LiIO2F2 (space group P21) / r2SCAN+rVV10 / maximum phonon frequency ω_max at the Gamma point (no NAC) 851 1/cm / Raman scattering efficiency of the strongest peak in the 120–400 cm⁻¹ range 36.3 10⁻⁹ per cm and steradian / total Raman scattering efficiency in the 120–400 cm⁻¹ range (excluding LO modes) 277.6 10⁻⁹ per cm and steradian / integrated intensity of the strongest Raman peak between 120 and 400 cm⁻¹ relative to the whole spectrum 4 %
BaHg2Tl2 (space group I4/mmm) / DFT (r2SCAN) / maximum phonon frequency ω_max at the Gamma point (no NAC) 108 1/cm / lowest optical phonon frequency 18 1/cm / Ba vibrational wavenumber (in phase with its own images) 54 1/cm
LiMgBS3 (space group P6322) / DFT (r2SCAN) / maximum phonon frequency ω_max at the Gamma point (no NAC) 810 1/cm / Raman shift of the strongest line from 120 to 400 cm⁻¹ 264 1/cm / Raman scattering efficiency of the strongest peak in the 120–400 cm⁻¹ range 68.3 10⁻⁹ per cm and steradian / total Raman scattering efficiency in the 120–400 cm⁻¹ range (excluding LO modes) 129.4 10⁻⁹ per cm and steradian / integrated intensity of the strongest Raman peak between 120 and 400 cm⁻¹ relative to the whole spectrum 24 %
Na2C2O4 (space group Fddd) / DFT (r2SCAN) / maximum phonon frequency ω_max at the Gamma point (no NAC) 1603 1/cm / Raman shift of the strongest line from 120 to 400 cm⁻¹ 139 1/cm / Raman scattering efficiency of the strongest peak in the 120–400 cm⁻¹ range 61.0 10⁻⁹ per cm and steradian / total Raman scattering efficiency in the 120–400 cm⁻¹ range (excluding LO modes) 81.8 10⁻⁹ per cm and steradian / integrated intensity of the strongest Raman peak between 120 and 400 cm⁻¹ relative to the whole spectrum 46 % [measured: Na2C2O4 (P21/c): highest zone-centre phonon 1643 cm⁻¹ (Raman microprobe)]
KIn(CO3)2 (space group R-3) / DFT (r2SCAN) / maximum phonon frequency ω_max at the Gamma point (no NAC) 1413 1/cm / Raman shift of the strongest line from 120 to 400 cm⁻¹ 343 1/cm / Raman scattering efficiency of the strongest peak in the 120–400 cm⁻¹ range 102.9 10⁻⁹ per cm and steradian / total Raman scattering efficiency in the 120–400 cm⁻¹ range (excluding LO modes) 154.1 10⁻⁹ per cm and steradian / integrated intensity of the strongest Raman peak between 120 and 400 cm⁻¹ relative to the whole spectrum 55 %
Zr2H2O3 (space group R-3m) / vdW-DF3-opt2 / maximum phonon frequency ω_max at the Gamma point (no NAC) 1300 1/cm / Raman shift of the strongest line from 700 to 1400 cm⁻¹ 1300 1/cm
LaNiCdH2 (space group P63/mmc) / DFT (r2SCAN) / maximum phonon frequency ω_max at the Gamma point (no NAC) 1627 1/cm / lowest optical phonon frequency 67 1/cm / H vibrational wavenumber (in phase with its own images) 1016 1/cm
ε-ZrH2 (space group I4/mmm) / DFT (r2SCAN) / maximum phonon frequency ω_max at the Gamma point (no NAC) 1330 1/cm / lowest optical phonon frequency 1004 1/cm / H vibrational wavenumber (in phase with its own images) 1144 1/cm